DFT (r2SCAN) gives orthorhombic HoB3 (Pmc2_1) (remark: 4f levels left out) a calculated Eg of 0.0 eV.

r²SCAN+rVV10 gives triclinic TeSe2 (P1) a modulus of rigidity (G) of 11.7 GPa, a Young's modulus of 29.6 GPa, a lateral contraction ratio ν of 0.27, a crystallographic density Dx of 5.43 g/cc, a bulk modulus (K) of 16.8 GPa and a universal anisotropic index of 6.5.

DFT (r2SCAN) predicts that Zr5Sb3As (P63/mcm) has an a-axis resistivity at 300 K of 96 μΩ·cm and a ρc(300 K) of 54 μΩ·cm.

DFT (r2SCAN) gives orthorhombic YNiGa (Pnma) an optical dielectric constant (real part, 633 nm) of -3.3 and an imaginary dielectric function ε2(633 nm) of 18.

DFT (r2SCAN) gives rhombohedral La2ZnNiO6 (R-3) (remark: without LO-TO splitting) a highest Γ-point phonon frequency of 659 cm^-1.

r²SCAN+rVV10 gives a (0 0 1) slab of tetragonal Ba2HfTe2S2 (I4/mmm) (terminated by Te over Ba) an outward relaxation of surface Te atoms relative to the slab center of 0.04 Å.

r²SCAN+rVV10 gives C10H14CuIS2 (C2/m) a S quadrupolar coupling magnitude of 38.5 MHz, a highest S NQR frequency of 20.5 MHz, a principal EFG component Vzz at the I site of 32.0 ×10²¹ V/m², an iodine electric field gradient (EFG) asymmetry parameter of 0.40, an I quadrupolar coupling magnitude of 532 MHz and a highest I NQR frequency of 155 MHz.

DFT (r2SCAN) gives CrRuZn (I4mm) a TN of 760 K, a magnetic ordering temperature in the mean-field approximation of 1010 K, a paramagnetic Curie temperature θp of 225 K, a magnon bandwidth of 364 meV and a maximum magnon velocity of 60 km/s.

DFT-PBEsol predicts that TaIr2In (Fm-3m) has a crystallographic density Dx of 17.27 g/cc, a mean nearest-neighbor separation of 2.769 Å, an a of 6.395 Å and an average nearest-neighbor distance at the 8-coordinate Ir site of 2.769 Å.

DFT (r2SCAN) predicts that hexagonal CaCuAs (P6_3/mmc) has a calculated Eg of 0.1 eV.

DFT (r2SCAN) gives kesterite Cu2ZnGeS4 (I-4) a formation energy of -0.6 eV per atom.

DFT (r2SCAN) predicts that hexagonal CaAg2Al3 (P6/mmm) has an unscreened Drude ħω_p of 5.46 eV, an energy of the lowest plasmon mode of 12.15 eV, a plasmonic FOM (−Re ε/Im ε) at 633 nm of 0.48, a solar-weighted absorptance of an optically thick sample of 37 %, a daylight transmittance of a 10 nm film of 24 % and a width of the hyperbolic region of 0.00 eV.

r²SCAN+SOC gives tetragonal CoZn (P4/nmm) a spin-only saturation magnetization μ₀M_s of 0.84 T.

DFT (r2SCAN) gives hexagonal Ta2NbAlB8 (P6/mmm) a spectral reflectance R(λ) at 450 nm of 48 %, a spectral reflectance R(λ) at 550 nm of 54 %, a spectral reflectance R(λ) at 633 nm of 62 % and a spectral reflectance R(λ) at 650 nm of 62 %.

r²SCAN+rVV10 predicts that monoclinic CH6N2 (P2_1/c) has a me* of 1.20 m₀.

r²SCAN+DMFT at 600 K with a fixed double counting predicts that orthorhombic Ti2Co3Pt3 (Pmmm) has a magnetic-ion contribution to the states at the poorer edge of the DMFT gap (0 if there is no gap or a wide band sets it) of 0.00 %.

r²SCAN+rVV10 with HSE06 band edges gives a cubic Ar(111)/monoclinic Nb2O5(001) junction a band offset VBM(film) − VBM(substrate) of -2.04 eV and a band offset CBM(film) − CBM(substrate) of 4.27 eV.

DFT-PBEsol predicts that HfZr2TiO8 (C222) (-1.5% biaxial strain in the (010) plane) has a calculated Eg of 3.2 eV.

DFT (r2SCAN) gives hexagonal Nb4InC2O (P-6m2) an optical dielectric constant (real part, 633 nm) of -0.09 and an imaginary dielectric function ε2(633 nm) of 18.

r²SCAN+rVV10 predicts that hexagonal Na3Sr3GaP4 (P6_3mc) (for T = 300 K) has an a-axis κph within one 100 nm crystallite of 1.1 W/(m·K), a b-axis κph within one 100 nm crystallite of 1.1 W/(m·K) and a c-axis κph within one 100 nm crystallite of 1.2 W/(m·K).

hybrid DFT (HSE06) predicts that triclinic AsTeSe2 (P1) has a calculated Eg of 1.0 eV.

DFT (r2SCAN) predicts that trigonal Sc2AlF9 (P-3m1) has a formation energy of -4.1 eV per atom.

HSE12s predicts that trigonal PbCd3S2Te2 (P3m1) has a me* of 0.24 m₀.

DFT (r2SCAN) gives monoclinic Ag5In (C2/m) an interband imaginary permittivity ε″ at 3 eV of 5.6 and an interband imaginary permittivity ε″ at 5 eV of 3.2.

DFT (r2SCAN) predicts that the (001) surface of Au2InGaTe4 (I-4) has a surface energy per unit area of 0.1 J/m^2.

DFT (r2SCAN) gives cubic HoNi4Cd (F-43m) an optical dielectric constant (real part, 633 nm) of -12 and an imaginary dielectric function ε2(633 nm) of 19.

DFT (r2SCAN) predicts that the (001) surface of ScTi13N16 (P4/mmm) has a surface energy per unit area of 1.3 J/m^2.

DFT (r2SCAN) gives Ca2MgNi4P3 (P-4m2) a principal EFG component Vzz at the Ca site of 1.55 ×10²¹ V/m², a calcium electric field gradient (EFG) asymmetry parameter of 0.58, a Ca quadrupolar coupling magnitude of 1.53 MHz, a highest Ca NQR frequency of 0.316 MHz and a principal EFG component Vzz at the Mg site of -0.02 ×10²¹ V/m².

hybrid DFT (HSE06) gives the (33-1) surface of Hg2CdS3 (Cc) (ending in Hg2CdS3 over Hg2CdS3, from the bulk band edges) a surface IP of 6.3 eV.

HISS gives InAs (I4/m) an atomic volume of 23 Å³/atom. Experiment gives InAs (F-43m) a volume of 27.79 Å³/atom (diffraction).

DFT (r2SCAN) gives Ru4NiPdAl4 (Amm2) (-1% uniaxial strain along [001]) an atomic volume of 13 Å³/atom.

r²SCAN and r²SCAN+rVV10 gives orthorhombic TaOF3 (Cmcm) an ωLO,max of 1060 cm^-1.